Calculated properties

According to HSEsol, tetragonal Cu6TaNbTe8 (P-4m2, no. 115) has an average volume per atom of 26 Å3/atom.
At the PET-OMAD-S (machine-learned potential) level, cubic ScTi3Ru4 (Im-3m, no. 229) shows a polycrystalline transverse sound velocity of 3.255 km/s and a Debye temperature ΘD from the average sound velocity of 444.0 K.
According to DFT-r2SCAN, Cs2PoSe2 (Immm) has a crystallographic density Dx of 5.40 g/cm3, an energy relative to the most stable decomposition products of -72 meV/atom and a cohesive energy Ec of 2.75 eV per atom.
According to DFT-r2SCAN, orthorhombic Cu2ZnSiTe4 (Pmm2, no. 25) (temperature: 600, doping: 20) has a conductivity effective mass at an electron concentration of 10²⁰ cm⁻³ and 600 K of 0.41 m0, a complexity factor (n-type, 10²⁰ carriers/cm³, 600 K) of 2.8, an inertial (conductivity) effective mass at 600 K with 10²⁰ holes/cm³ of 0.64 m0, a Nv*K* for holes (p = 10²⁰ cm⁻³, T = 600 K) of 1.7 and a two-signed S(600 K) of 36 μV/K.
According to DFT-r2SCAN, cubic Laves phase LaIr2 has a crystallographic density Dx of 15.22 g/cm3, an energy relative to the most stable decomposition products of -116 meV/atom, a cohesive energy Ec of 6.84 eV per atom and a N(EF) of 0.31 per eV per atom.
At the DFT-PBE level, Ca2IrH5 (P4/nmm) shows an average volume per atom of 12 Å3/atom.
According to DFT-r2SCAN, rhombohedral KTa(BO3)2 (R-3c, no. 167) has a rigidity modulus of 34 GPa and an elastic modulus of 86 GPa.
At the DFT-r2SCAN level, Nb3Os (Fm-3m) shows a ΔEf of -0.3 eV per atom.
At the DFT-r2SCAN level, rhombohedral Ti2Co4HgSn (R-3m, no. 166) shows an average volume per atom of 14 Å3/atom.
According to HSEsol, orthorhombic CsLuPoTe (I212121, no. 24) has a ΔEf of -1.2 eV per atom.
According to DFT-r2SCAN, GdPt2Pb (P63/mmc) has a crystallographic density Dx of 14.67 g/cm3, a cohesive energy Ec of 5.37 eV per atom and a N(EF) of 0.49 per eV per atom.
According to r²SCAN+rVV10, tetragonal ThAsS (P4/nmm, no. 129) has a crystallographic density Dx of 8.41 g/cm3, a cohesive energy Ec of 5.98 eV per atom and a N(EF) of 0.33 per eV per atom.
According to HSEsol, tetragonal ScGaN2 (P-4m2, no. 115) has a calculated minimum direct band gap of 4.030 eV.
At the r²SCAN+D3(BJ) level, a two-dimensional (2D) nanosheet of monoclinic Hf4ZrSe10 (C2/m, no. 12) (layer count 2) shows a cleavage energy of 0.4 J m-2.
According to DFT-HSE06, tetragonal SnGeO4 (I-4, no. 82) has a ΔEf of -1.5 eV per atom.
As measured, SrAl2Si2 (P-3m1) has a = 4.183, c = 7.41 Å (single crystal, 90 K, single-crystal diffraction). According to DFT-PBEsol, SrAl2Si2 (P-3m1) has an a of 4.173 angstrom, a c lattice constant of 7.321 angstrom, a crystallographic density Dx of 2.974 g/cm3 and a mean NN distance of 2.641 angstrom.
According to DFT-r2SCAN, trigonal Mo2ZrCN2 (P3m1, no. 156) (at the lattice parameters of Hf2ZrCN2) has an average DOS within approximately ±0.2 eV of the Fermi level of 0.634 states/eV per atom, an orientationally averaged unscreened plasma frequency of 4.307 eV, an ab-plane unscreened plasma frequency of 4.895 eV, a ħω_p,c of 2.781 eV, a direction-averaged resistivity scaling figure of merit (ρ0λ) of 10.17 10⁻¹⁶ Ω m² and a basal-plane ρλ of 8.050 10⁻¹⁶ Ω m².
At the DFT-r2SCAN level, Pb(OH)3 (P1) shows a crystallographic density Dx of 5.95 g/cm3, an energy relative to the most stable decomposition products of 9 meV/atom and a cohesive energy Ec of 3.68 eV per atom.
At the DFT-r2SCAN level, hexagonal CaAlSi (P63/mmc, no. 194) shows an ω_log (r2SCAN) of 14.0 meV, a r2SCAN London penetration depth λL in the clean limit of 59 nm, an intrinsic coherence length ξ0 from r²SCAN of 165 nm, a relative width of the superconducting gap distribution on the Fermi surface (r2SCAN functional) of 74 % and a twice the first moment of the Eliashberg function α²F(ω) in r2SCAN of 233 meV².
In the lab, BaCu2Se2 (Pnma) shows an optical gap of 1.8 eV (roughly, at room temperature, by optical transmission and diffuse reflectance, on a polycrystal). At the DFT-r2SCAN level, tetragonal BaCu2Se2 (I4/mmm, no. 139) ((001)-plane biaxial strain: -1.5%, cell clamped out of plane) shows a calculated minimum direct band gap of 0.647 eV.
In the lab, HgS (hexagonal, P3121) shows a band gap of 2.0 eV (300 K). At the optB88-vdW level, wurtzite HgS (P63mc, no. 186) shows a calculated energy band gap of 0.0 eV.
At the CHGNet 0.3.0 (machine-learned potential) level, nickeline (NiAs) (+1.5% [0001] uniaxial strain) shows an energy relative to the unstrained structure of 0.771 meV/atom and a σ (uniaxial, tension positive) of 1.219 GPa.
At the PBE+D3(BJ) level, a two-dimensional (2D) nanosheet of 1T-HfS2 (layer count 2) shows a cleavage energy of 0.4 J m-2.
According to PET-OMAD-S (machine-learned potential), MoSb (P-6m2) has a bulk elastic modulus of 149 GPa.